Task: estimate the DFT-r2SCAN result for PbRh₂O₄ (space group #11) (temperature: 300).
Answer: lattice contribution to the c-axis thermal conductivity at room temperature from Boltzmann transport theory at the r2SCAN level 3.88 W/m-K

Task: estimate the DFT-r2SCAN result for tetragonal scheelite bismuth vanadate (temperature: 300).
Answer: lattice contribution to the c-axis thermal conductivity at room temperature from Boltzmann transport theory at the r2SCAN level 1.31 W/m-K
In the lab, BiVO4 (C2/c) shows a thermal conductivity of 1.74 W/(m K) (polycrystal, 96% dense, 295 K, laser flash diffusivity with DSC heat capacity).

Task: estimate the DFT-r2SCAN result for RbSrAsO3 (space group P213) (temperature: 300).
Answer: lattice contribution to the c-axis thermal conductivity at room temperature from Boltzmann transport theory at the r2SCAN level 0.78 W/m-K

Task: estimate the DFT-r2SCAN result for Cu₃Ga₃SnSe₈ (space group #81) (temperature: 300).
Answer: lattice contribution to the c-axis thermal conductivity at room temperature from Boltzmann transport theory at the r2SCAN level 5.10 W/m-K

Q: What does DFT-r2SCAN give for TlLaSiO₄ (space group #19) (temperature: 300)?
A: The lattice contribution to the c-axis thermal conductivity at room temperature from Boltzmann transport theory at the r2SCAN level is 1.58 W/m-K.

Task: estimate the r2SCAN+rVV10 result for MgAl₂Te₄ (space group #38) (temperature: 300).
Answer: lattice contribution to the c-axis thermal conductivity at room temperature from Boltzmann transport theory at the r2SCAN level 2.60 W/m-K

Task: estimate the DFT-r2SCAN result for LiMg2InSb4 (space group Pc) (temperature: 300).
Answer: lattice contribution to the c-axis thermal conductivity at room temperature from Boltzmann transport theory at the r2SCAN level 1.54 W/m-K

Task: estimate the DFT-r2SCAN result for Li₂CuVSe₄ (space group #111) (temperature: 300).
Answer: lattice contribution to the c-axis thermal conductivity at room temperature from Boltzmann transport theory at the r2SCAN level 6.94 W/m-K

Task: estimate the DFT-r2SCAN result for Zn₂GaO₂N (space group #186) (temperature: 300, grain: 20).
Answer: lattice contribution to the c-axis thermal conductivity at room temperature from Boltzmann transport theory at the r2SCAN level 35.90 W/m-K

Task: estimate the r2SCAN+rVV10 result for Sn₃TeSe₂ (space group #14) (temperature: 300).
Answer: lattice contribution to the c-axis thermal conductivity at room temperature from Boltzmann transport theory at the r2SCAN level 1.34 W/m-K